Simulation summary

Ac2CuO4 (space group I4/mmm) was studied in HSE, where its theoretical Eg equals 1.8 eV.
Within r2SCAN+rVV10, CaCl₄Mn (space group P2/m) is found to have a theoretical Eg of 3.3 eV.
As₃Ba₂Pd (space group Fmmm) was studied in HSE, where its theoretical Eg equals 0.0 eV.
Within HSE, Au₄C₆S₃Se₃ (space group P1) is found to have a theoretical Eg of 0.6 eV.
Ba₂GaNbO₆ (space group Fm3̄m) was studied in HSE, where its theoretical Eg equals 4.8 eV.
Within HSEsol, alpha-Bi₂O₅Se (space group Aem2) is found to have a theoretical Eg of 4.1 eV.
calcium hexafluorotitanate (space group C2/m) was studied in HSE, where its theoretical Eg equals 7.1 eV.
C₂₂H₂₂Ag₂N₈O₆S₂ (space group P1̄) was studied in HSE, where its theoretical Eg equals 3.8 eV.
Within an optimally tuned hybrid with spin-orbit coupling, Ag₂GaInSe₄ (space group I4̄) is found to have a theoretical Eg of 1.4 eV. As measured, AgGa0.5In0.5Se2 (alloy, I-42d) has a band gap of 1.4 eV (optical transmission edge).
Within HSE12s, LiZrPtGa (space group F-43m) is found to have a theoretical Eg of 1.6 eV.
A (001) slab of Ni₃V (space group Pmmn) (8.7 Å thin film) was studied in GGA-PBEsol, where its theoretical Eg equals 0.0 eV.
Ca₁₁MgSb₉ (space group Iba2) was studied in HSE, where its theoretical Eg equals 0.0 eV.
Within r2SCAN+SOC, RbKSb2S4 (space group C2) is found to have a theoretical Eg of 1.9 eV.
Within HSE12s, Ag₂AuF₆Ga (space group C2/m) is found to have a theoretical Eg of 2.9 eV.
Within HSE, AlCuMg₂Te₄ (space group I4̄2m) is found to have a theoretical Eg of 2.5 eV.
cesium lead chloride (space group Pm3̄m) (in the CsPbBr₃ lattice) was studied in r²SCAN, where its theoretical Eg equals 2.9 eV.